At the r2SCAN meta-GGA level, the Sc-Ti-Rh compound ScTi4Rh5 (P4/mmm, tetragonal) shows a cell volume per atom of 15.1 Å^3/atom. At the vdW-DF3-opt1 level, a (110)-oriented L21 ScPt2In surface (d_slab = 9.2 Å) (remark: doubtful: it includes the strain energy of another functional's geometry) shows a surface energy σ of 1.29 J/m2. According to r²SCAN with HSE06 band edges, Ta on Mo's site in MoO3 (P63/m) (in equilibrium with the phases into which the crystal would decompose) has a formation energy with the Fermi level at midgap of 2.04 eV. At the r²SCAN+rVV10 level, C4H8Cl3MoO2 (P-1) shows a mean Bader effective charge QB of Mo of 2.27 e, a mean Bader effective charge QB of H of 0.06 e, a mean Bader effective charge QB of C of 0.19 e, a mean Bader effective charge QB of O of -0.91 e and a mean Bader effective charge QB of Cl of -0.55 e. At the r2SCAN meta-GGA level, MgCo4Si6 (magnesium cobalt silicide) (I-42m, tetragonal) shows a mean Bader basin volume V_Bader of Mg of 5.6 Å³, a mean Bader basin volume V_Bader of Co of 13.8 Å³ and a mean Bader basin volume V_Bader of Si of 13.8 Å³. At the r2SCAN meta-GGA level, Rb2NaAuF6 (I4/m) shows a Vzz(Rb) of 2.64 ×10²¹ V/m², an EFG asymmetry parameter η at the Rb site of 0.00, a size of the Rb NMR quadrupolar coupling CQ of 8.54 MHz, a highest Rb NQR frequency of 4.27 MHz, a Vzz(Na) of -1.86 ×10²¹ V/m² and an EFG asymmetry parameter η at the Na site of 0.00. According to r2SCAN meta-GGA, Ag6As2O6SeS (R3, rhombohedral) (remark: without LO-TO splitting) has a top zone-centre optical mode of 1043 cm-1. According to HSE12s, Na2TlPSe4 (I-42m, tetragonal) (external pressure of 4 GPa) (remark: without LO-TO splitting) has a top zone-centre optical mode of 458 cm-1. According to CAM-B3LYP, ZrSn2S4Se2 (Cm, monoclinic) (+2.4% strain applied along the [010] axis) has a calculated bandgap of 3.96 eV. According to r²SCAN+U, Sr3MnHf2O9 (strontium manganese hafnium oxide) (P-3m1, trigonal) (remark: has imaginary modes; without LO-TO splitting) has a top zone-centre optical mode of 866 cm-1. At the r2SCAN meta-GGA level, chalcopyrite CuInSe2 (I-42d, tetragonal) shows a reflectivity at 450 nm of 25 %, a reflectivity at 550 nm of 28 %, a reflectivity at 633 nm of 33 % and a reflectivity at 650 nm of 34 %. According to r2SCAN meta-GGA, MgTi(BO3)2 (R-3, rhombohedral) has a crystallographic density Dx of 3.47 g cm⁻³, a ΔE vs. competing phases of 13 meV/atom and a cohesive energy of 6.48 eV atom⁻¹. According to r²SCAN+rVV10, non-crystalline Si0.41Al0.38Ca0.21Ox (remark: a learned potential made the glass) has a cv (harmonic, 100 K) of 0.268 J/g·K, a cv (harmonic, 150 K) of 0.426 J/g·K, a cv (harmonic, 200 K) of 0.556 J/g·K, a cv (harmonic, 250 K) of 0.663 J/g·K, a cv (harmonic, 300 K) of 0.749 J/g·K and a cv (harmonic, 400 K) of 0.874 J/g·K. At the r2SCAN meta-GGA level, the Li-Mg pair (Li_Zn–Mg_Zn) in InGaZnO4 (indium gallium zinc oxide) (P2/m, monoclinic) (alloy with ordered site occupancy) shows a binding energy of the complex (Li_Zn′ + Mg_Zn× -> (Li_Zn–Mg_Zn)′, energy released on pairing) of 0.03 eV. According to optB88-vdW, CaPdAlSi2 (calcium palladium aluminum silicide) (I-4m2, tetragonal) has a lowest ω_opt(Γ) (< 0 if imaginary) of 68.79 cm-1. According to HSE06 hybrid DFT, HfAs2 (hafnium arsenide) (P4/nmm, tetragonal) has a calculated bandgap of 0.00 eV. At the r2SCAN meta-GGA level, Y(CN2)F (Cmcm) (at 600 K) shows a median mean free path (MFP) of heat-conducting phonons of 7.3 nm, a median phonon group velocity (heat-carrying modes) of 3.4 km s⁻¹ and a median relaxation time τ of the heat carriers of 2.0 ps. At the r2SCAN meta-GGA level, Ag2CoCr2S6 (C2/m) (at 600 K) (remark: metallic, and in good metals electrons carry most of the heat; the lattice part leaves out scattering by electrons, so may be too high) shows a κL of 3.0 W/m-K, a phonon thermal conductivity of the isotopically pure crystal of 3.0 W/m-K, a polycrystalline lattice thermal conductivity (100 nm grain size) of 2.5 W/m-K, a lattice thermal diffusivity αL of 1.4 mm²/s, a heat capacity at constant volume (Cv) of 2.07 MJ/(m³ K) and a heat-capacity-weighted anharmonic linewidth-to-frequency ratio in percent of 5.3. At the r2SCAN meta-GGA level, Ba2Ga5Ge3 (barium gallium germanide) (Ibam, orthorhombic) shows a density of states at the Fermi level of 0.28 per eV per atom. At the HSE06 hybrid DFT level, Ca6As2PBr3 (C2/m, monoclinic) shows a calculated smallest direct band-gap energy Eg,dir of 2.39 eV and a calculated SOC-corrected band gap of 2.12 eV. Measurements on Rb3AuGe4 (Pmmn) find a volume of 32.68 Å³/atom (diffraction). At the r2SCAN meta-GGA level, Rb3AuGe4 (rubidium gold germanide) (Pmmn, orthorhombic) shows a cell volume per atom of 33.3 Å^3/atom. According to r²SCAN with HSE06 band edges, Pb replacing Ga (Pb_Ga) in monoclinic Ga2O3 (4i site at (0.34, 0, 0.19), under the growth conditions most favorable for the defect) has an energy of formation for net charge 0 with the electron chemical potential at the VBM of 2.34 eV and an energy of formation for net charge -1 with the electron chemical potential at the VBM of 5.72 eV. At the HSE06 hybrid DFT level, Y3AlN4 (yttrium aluminum nitride) (R3m, rhombohedral) (with the lattice vectors of In3AlN4) shows a calculated lowest direct bandgap of 3.514 eV. According to r2SCAN meta-GGA, Pu6P5Cl (C2/m, monoclinic) has a ΔHf of -1.60 eV atom⁻¹.